Formula  Symmetry  Case  measured  Method  Remark  Result
BaCo2(PO4)2  R-3, #148  at 600 kelvin  -  r2SCAN+U  -  lattice thermal conductivity within one 100 nm grain (a) 2.3 W/(m K); lattice thermal conductivity within one 100 nm grain (b) 2.3 W/(m K); lattice thermal conductivity within one 100 nm grain (c) 1.1 W/(m K)
TlGeAsO6  P312, #149  -  -  r2SCAN  -  electron density of states mass 0.19 m_e; effective density of conduction states at 300 K 2e+18 per cm³; hole mass 5.5 m_e; hole density of states mass 25 m_e; effective density of valence states at 300 K 3.1e+21 per cm³; distance to the next valence band 0.01 eV
CoNi5  C2/m, #12  biaxially strained by +2% in the (001) plane, cell otherwise fixed  -  optB88-vdW  -  density of states within about 0.2 eV of the Fermi level 1.350 states/eV per atom; spin polarisation near the Fermi level -76.22 %; largest spin moment on one atom 1.704 μB
CdZn3S4  P-43m, #215  N_S  -  r2SCAN with HSE06 band edges  further charges may be stable  transition level above valence band (+2/0) 0.01 eV; transition level below conduction band (+2/0) 2.93 eV; transition level above valence band (0/-1) 0.59 eV; transition level below conduction band (0/-1) 2.35 eV
Cr2Se3  P-31c, #163  -  Cr2Se3 (R-3): ordered moment = 2.6 μB (for Cr, 6.5 K, quoted from the magnetic structure study of Adachi et al.)  PBEsol  -  density of states within about 0.4 eV of the Fermi level 0.365 states/eV per atom; spin polarisation near the Fermi level 71.24 %; largest spin moment on one atom 2.990 μB
CaSeO4·2H2O  C2/c, #15  -  -  r2SCAN+rVV10  -  bulk modulus 47 GPa
Cu3Ag  P4/nmm, #129  -  -  r2SCAN  -  mean interband ε2 from 800 to 2500 nm 6.7
AcAuAsH  P3m1, #156  -  -  r2SCAN  -  energy of formation -0.90 eV/atom
Hg2SiTe4  I-42m, #121  -  -  r2SCAN  -  mean electron mass 0.12 m_e
RbNb3VCl11  Pnma, #62  -  -  HSE06  -  calculated band gap 1.27 eV
Sc2ZnGe2  P4/mbm  -  -  r2SCAN  -  electrons per atom (filled shells, Sc 3d) 2.0; band centre from the Fermi level (filled shells, Sc 3d) -2.05 eV; electrons per atom (filled shells, Zn 3d) 9.9; band centre from the Fermi level (filled shells, Zn 3d) -7.64 eV; electrons per atom (filled shells, Ge 4s) 1.4; band centre from the Fermi level (filled shells, Ge 4s) -9.25 eV
WPd2  Immm  +3% biaxial strain in the (001) plane, other dimensions held  -  EAM (force field)  -  energy relative to the unstrained cell 33.41 meV/atom; mean in-plane stress, positive in tension 10.12 GPa
Ba3(BO3)As  P63/mmc, #194  (10-12) slab  -  r2SCAN  -  surface energy 0.68 J/m2
Li2BeI4  I-42m, #121  -  -  r2SCAN+rVV10  -  mean Bader basin volume (Li) 4.1 Å³; mean Bader basin volume (Be) 2.7 Å³; mean Bader basin volume (I) 54.7 Å³
MgGa2SeS2Te  P1, #1  -  -  LDA  -  mean electron mass 0.19 m_e
Ag3ZnF7  Cm  -  -  r2SCAN  has imaginary modes  most imaginary phonon frequency -44 cm-1; highest phonon frequency 459 cm-1; highest longitudinal phonon frequency at gamma 459 cm-1
Ni4Rh4Ga  I4/mmm, #139  -  -  r2SCAN  -  field gradient Vzz (Ga) 4.74 ×10²¹ V/m²; field gradient's asymmetry (Ga) 0.00; quadrupole coupling size (Ga) 19.6 MHz; highest NQR line (Ga) 9.79 MHz
Rb4AgI5  Immm, #71  -  -  TPSSh  -  calculated band gap 3.31 eV
RbLiInF5  C2/c, #15  -  -  r2SCAN  -  mean electron mass 0.68 m_e
MnZr2TiS6  R3, #146  -  -  HSE06  -  calculated band gap 0.11 eV
Ba(OH)Br·2H2O  P4/nmm, #129  -  -  r2SCAN+rVV10  -  bulk over shear modulus 2.17; longitudinal sound speed 3.64 km/s; transverse sound speed 1.94 km/s; mean sound speed 2.17 km/s; Debye temperature 282 K; minimum lattice thermal conductivity 0.80 W/(m K)
NaAlP2O7  P21/c, #14  -  -  HSE06  -  calculated band gap 7.46 eV
C14H17N5  P-1  -  -  r2SCAN+rVV10 shifted to the HSE06 gap  -  onset of direct absorption at 1 per μm 3.65 eV; calculated onset above band gap 0.00 eV; onset of direct absorption at 10 per μm 3.92 eV; direct absorption at 589 nm 0.00 per μm; efficiency of an ideal solar cell 0.5 μm thick by direct absorption 0.7 %
YPtCuGe2  I-4m2, #119  -  -  r2SCAN  -  electrons per atom (filled shells, Ge 4s) 1.4; band centre from the Fermi level (filled shells, Ge 4s) -9.58 eV; electrons per atom (filled shells, Ge 4p) 3.1; band centre from the Fermi level (filled shells, Ge 4p) -3.87 eV